DFT results

r²SCAN gives alpha-LiSiON a ⟨q_Bader⟩(Li) of 0.90 e, a ⟨q_Bader⟩(Si) of 3.22 e, a ⟨q_Bader⟩(O) of -1.69 e and a ⟨q_Bader⟩(N) of -2.43 e.
r²SCAN gives ordered Mg0.5Zn0.5ZrRh2 (space group R-3m) an electric field gradient (EFG) Vzz at magnesium nuclei of 0.01 ×10²¹ V/m², an electric field gradient (EFG) Vzz at zirconium nuclei of 0.10 ×10²¹ V/m², an EFG asymmetry parameter η at the Zr site of 0.00, a size of the Zr NMR quadrupolar coupling CQ of 0.437 MHz, a frequency of the uppermost Zr NQR line of 0.131 MHz and an electric field gradient (EFG) Vzz at zinc nuclei of -0.07 ×10²¹ V/m².
GGA-PBEsol gives Y2Ir2Li (space group Immm) (remark: without LO-TO splitting) a highest phonon wavenumber at q = 0 (without LO–TO splitting) of 465 1/cm.
r2SCAN+U gives MgMnP2O7 (space group C2) a magnetic moment of 0.00 μB per atom.
Boltzmann equation in PET-MAD, on a structure that the potential relaxed and DFT didn't gives Tl2Mg3Te4 (space group Pnma) (temperature: 300) an average phonon linewidth as a percentage of frequency at 300 K from a BTE calculation with a machine learning potential (MLP) of 22.04 %.
GGA-PBEsol predicts that Ba2WCuO6 (space group I4/mmm) (-1% (001) biaxial strain) has an average volume per atom of 13.2 Å³/atom. As measured, unstrained Ba2WCuO6 (I4/m) has a volume of 13.37 Å³/atom (diffraction).
r²SCAN predicts that La2Rh3ZnSb4 (space group P-4m2) has a real part ε1 of the complex permittivity for 633 nm light of 3.5 and an imaginary part of the relative permittivity at 633 nm of 14.
r²SCAN predicts that Li5TiP3 (space group C2/c) has an electron DOS effective mass of 1.4 m₀, an effective density of states in the conduction band at 300 K of 4.1e+19 cm^-3, an energy separation to the next conduction band of 0.39 eV, a hole eff. mass of 1.1 m₀, a mdh* of 2.7 m₀ and a valence band effective density of states Nv at 300 K of 1.1e+20 cm^-3.
r2SCAN+rVV10 predicts that SrSn3Te4 (space group P4/mmm) has a dNN(Sn–Te) of 3.14 Å and a dNN(Sr–Te) of 3.21 Å.
HSE predicts that K3Sc2NpS6 (space group C2/m) has a calculated band-gap energy of 1.84 eV.
r2SCAN+rVV10 predicts that Sn(NH2)2F2 (space group C2/m) (at 300 K) has a kL (no isotope scattering) of 6.8 W/mK and a volumetric heat capacity at constant volume of 2.37 MJ/(m³ K).
r²SCAN predicts that ordered In0.75Ga0.25Te (space group Pmmm) (uniaxial strain ε = -0.8% along [010]) has a D(E) averaged from about 0.2 eV below to about 0.2 eV above EF of 0.419 states/eV per atom, an energy difference ΔE with respect to the unstrained lattice of 0.292 meV atom⁻¹ and a uniaxial stress σ (positive in tension) of -0.574 GPa.